Simulation summary

Crystal; Space group; System; Theory; Remark; Result; measured
W2AlNiO8; P1, triclinic; -; r2SCAN+U and HSE06; -; static dielectric constant 18; -
InB3N2P2; Pmm2, orthorhombic; -; rev-vdW-DF2; -; volume 14 Å³ per atom; -
AlGa4Co; I4/mcm, tetragonal; -; r2SCAN, from the optical spectrum; -; plasma energy of the free electrons 2.94 eV; -
Ho4FeGa12; Im-3m; -; r²SCAN; -; "mean Bader basin volume (Ho) 16.1 Å³; mean Bader basin volume (Fe) 14.6 Å³; mean Bader basin volume (Ga) 19.0 Å³"; -
BaSnO3; P21/m; -; HSE06+BSE; -; "binding energy of the lowest direct exciton 0.856 eV; energy of the lowest bright exciton 3.448 eV; refractive index at 589 nm with excitons 1.935"; BaSnO3 (Pm-3m): refractive index 2.07
Cu2RaO3; Cmmm, orthorhombic; -; r2SCAN+U; -; volume 16 Å³ per atom; -
RhSbS3; Pnma, orthorhombic; Sb antisite on the S site, growth environment most conducive to this defect, lattice site 4c (0.5, 0.25, 0.6); r2SCAN with HSE06 band edges; -; formation energy with Fermi level in mid gap 1.50 eV; -
wurtsalt ZrZnN2; P3m1, trigonal; holes; HSE06 with spin–orbit coupling; -; "highest power factor over relaxation time (300 K) 8.9 ×10¹⁰ W/(m K² s); highest power factor over relaxation time (600 K) 32 ×10¹⁰ W/(m K² s); highest power factor over relaxation time (900 K) 69 ×10¹⁰ W/(m K² s)"; -
Pt3PdAg2S8; P2/m, monoclinic; -; r²SCAN; -; "rms displacement at 298 K (Ag, a) 0.125 Å; rms displacement at 298 K (Ag, b) 0.112 Å; rms displacement at 298 K (Ag, c) 0.117 Å; rms displacement at 298 K (Pd, a) 0.072 Å; rms displacement at 298 K (Pd, b) 0.074 Å; rms displacement at 298 K (Pd, c) 0.077 Å"; -
Pt5Pd7; Cm, monoclinic; -; r²SCAN; -; states at the Fermi level 1.48 per eV per atom; -
ZnPd3Mn; Cmcm, orthorhombic; -; r²SCAN; -; "field gradient Vzz (Mn) -1.12 ×10²¹ V/m²; field gradient's asymmetry (Mn) 0.23; quadrupole coupling size (Mn) 8.92 MHz; highest NQR line (Mn) 2.65 MHz; field gradient Vzz (Zn) -1.11 ×10²¹ V/m²; field gradient's asymmetry (Zn) 0.26"; -
BiBrTe on GaS; -; -; r2SCAN+rVV10; -; "binding energy 11.8 meV/Å²; spacing 3.64 Å; interface dipole 0.0193 eV"; -
AgCo2Sc3; P4/mmm, tetragonal; -; r²SCAN; -; "shear modulus 50.3 GPa; Young's modulus 128 GPa; Poisson ratio 0.27; density 5.85 g/cm³; hydrostatic bulk modulus 93.2 GPa; universal anisotropy index 0.07"; -
Ca6Sn2ON; Fm-3m; -; r²SCAN; -; "plasma energy 2.9 eV; root mean square Fermi speed 0.40 ×10⁶ m/s; coupling weighted logarithmic mean phonon energy 17 meV; coupling weighted root mean square phonon energy 23 meV; lambda times mean square phonon energy 120 meV²; phonon energy below which half of lambda lies 17 meV"; -
Cu4CaBaO6; Pmm2, orthorhombic; -; MACE-MPA-0 (machine-learned potential); without LO-TO splitting; highest zone-center phonon frequency 577 cm⁻¹; -
Hf4C2BiSe; P-6m2, hexagonal; -; r²SCAN; -; "electrons per atom (filled shells, Bi 6p) 3.4; band centre from the Fermi level (filled shells, Bi 6p) -3.72 eV; electrons per atom (filled shells, Se 4p) 4.5; band centre from the Fermi level (filled shells, Se 4p) -5.08 eV"; -
HfNbMn4; P63mc; double counting: fixed, bands: r2scan, kelvin: 600; r2SCAN+DMFT at 600 K with a fixed double counting; -; magnetic ions' share of the states at the poorer edge of the gap by DMFT, taken as 0 if there is no gap or a wide band sets it 0.00 %; -
Hf4O2AsTe; P-6m2; -; GGA-PBEsol; -; lowest optical phonon at the zone centre (negative if imaginary) 59.04 cm⁻¹; -
Cd2SO6H2; C2/c, monoclinic; native H interstitial; HSE; -; "transition level above valence band (+1/-1) 3.85 eV; transition level below conduction band (+1/-1) 0.72 eV"; -
scheelite-type lead(II) tungstate; I41/a, tetragonal; -; r²SCAN; -; "hole mass (in the ab plane) 1.3 m_e; hole mass (along c) 3.6 m_e"; -
CoCu2HoRa2O7; Pmmm, orthorhombic; -; HSE; 4f moments left out; "sizes of the largest moments within atomic spheres (Co) 1.69 μB; sizes of the largest moments within atomic spheres (Cu) 0.67 μB"; -
LiMn3H6Se8O24; R-3, rhombohedral; for T = 300 K; r2SCAN+U; -; frequency below which heat is carried in 100 nm grains (50%) 40 cm-1; -
GaCu3Ti; Cmcm, orthorhombic; -; r²SCAN; -; "electrons per atom (filled shells, Ti 3d) 3.1; band centre from the Fermi level (filled shells, Ti 3d) -2.11 eV; electrons per atom (filled shells, Cu 3d) 9.7; band centre from the Fermi level (filled shells, Cu 3d) -3.54 eV; electrons per atom (filled shells, Ga 4s) 1.3; band centre from the Fermi level (filled shells, Ga 4s) -7.44 eV"; -
Sc2CoAuGa4; Amm2; -; r²SCAN; -; "interband ε2 (3 eV) 14; interband ε2 (5 eV) 9.8"; -
Pb3Sn5Se8; Cm, monoclinic; -; r2SCAN+rVV10; doubtful: it includes the strain energy of another functional's geometry; formation energy -0.5 eV per atom; -
chalcopyrite CuBS2; -; -; r2SCAN with independent particles and HSE06's gap, where absorption reaches 1 per μm; 0.59 eV above the gap; photon energy at which absorption reaches 1 per μm 3.33 eV; -
Y2O3; -; Ti migration by the interstitial mechanism, bixbyite, charge +4; r²SCAN; "r2SCAN's barrier changed by -0.51 eV from the smaller supercell to the larger, so it may not be converged in the cell's size; this method missed its lab check"; migration barrier (in all three dimensions) 1.83 eV; -
Ni20Zr3B6; Fm-3m, cubic; -; r²SCAN; -; "states at the Fermi level per eV per atom of its element (Zr 4d) 0.69; states at the Fermi level per eV per atom of its element (Ni 3d) 0.64; states at the Fermi level per eV per atom of its element (B 2p) 0.34"; -
Sn2AgGeAs4; I-42m, tetragonal; -; r2SCAN+rVV10; -; "width of hyperbolic range 0.00 eV; mean interband ε2 from 800 to 2500 nm 5.8"; -
AgAu2F8; C2; -; r²SCAN; -; volume 15 Å³ per atom; AgAu2F8 (P21/c): volume 14.38 Å³/atom (diffraction)
Ba0.5Pb0.5TiO3/NaTaO3 grown on SrTiO3(001); -; -; a dielectric-dependent hybrid with spin–orbit coupling; this method failed a lab check: barrier for electrons; electron barrier from the first layer into the second 0.600 eV; -
SnNi2Gd6; Immm, orthorhombic; -; r²SCAN; -; "electrons per atom (filled shells, Sn 5s) 1.4; band centre from the Fermi level (filled shells, Sn 5s) -7.65 eV; electrons per atom (filled shells, Sn 5p) 3.0; band centre from the Fermi level (filled shells, Sn 5p) -2.26 eV"; -